Tl2S (#157) / r²SCAN+rVV10 / distance between the nearest thallium and sulfur atoms: 2.84 Å
SrYBi (#139) / r²SCAN+rVV10 / magnetization: 0.085 T / spin polarization of the density of states at the Fermi level: 48 %
NaPaGeO5 (#15) / DFT-r2SCAN / zz component of the Ge electric-field-gradient tensor in its principal axis system: -2.09 ×10²¹ V/m² / EFG asymmetry parameter η at the Ge site: 0.72 / modulus of the germanium nuclear quadrupole coupling e²Qq/h: 9.93 MHz / highest ν_NQR(Ge): 1.58 MHz
pentaerythritol (C5H12O4), pressure: 4 GPa / HSE06+D3 / cell length a: 5.881 Å / unit-cell edge length c: 7.808 Å / D_calc: 1.675 g/cm^3 / average nearest-neighbour interatomic distance: 1.071 Å / minimum distance from O to its nearest neighbors: 0.989 Å / longest O–neighbour distance in the first coordination sphere: 0.989 Å; vs experimental value: C5H12O4 (I-4) at ambient pressure: a = 6.087, c = 8.496 Å (15 K, diffraction)
KTlO2 (#166), K antisite on the Tl site (KTl) / r²SCAN with HSE06 band edges (remark: further charges may be stable) / 0–0 transition energy for electron capture starting from charge state -1: 0.88 eV / E_rel (e⁻ capture at q = -1): 0.74 eV / average phonon energy ⟨ħω⟩ for electron trapping at a defect of charge -1: 37 meV / lower-bound Huang-Rhys factor for capture of an electron by the defect with charge -1: 19.8 / classical nonradiative multiphonon (NMP) barrier for electron capture in charge state -1: 0.01 eV
K2GeSeS2 (P-1) / r²SCAN+rVV10 / me* at 8° from c: 0.75 mₑ / electron effective mass at 24° from [11−1]: 2.3 mₑ / electron eff. mass (12° off the (100) normal): 4.2 mₑ
RbBSe3 (P21/c), Sb on Se's site, site 4e at 0.44 0.68 0.68 / DFT-HSE06 / charge-state transition level (0/+1) referenced to the VBM: 0.70 eV / charge-state transition level (0/+1) under the CBM: 1.80 eV / charge-state transition level (-1/0) referenced to the VBM: 0.93 eV / charge-state transition level (-1/0) under the CBM: 1.57 eV
Ba2Zn4Ga3Sn (#115) / DFT-r2SCAN / optical absorption per unit volume of a small spherical particle in water between 400 and 700 nm: 15 μm²/μm³ / optical absorption per unit volume of a small spherical particle in water between 700 and 1350 nm: 7.1 μm²/μm³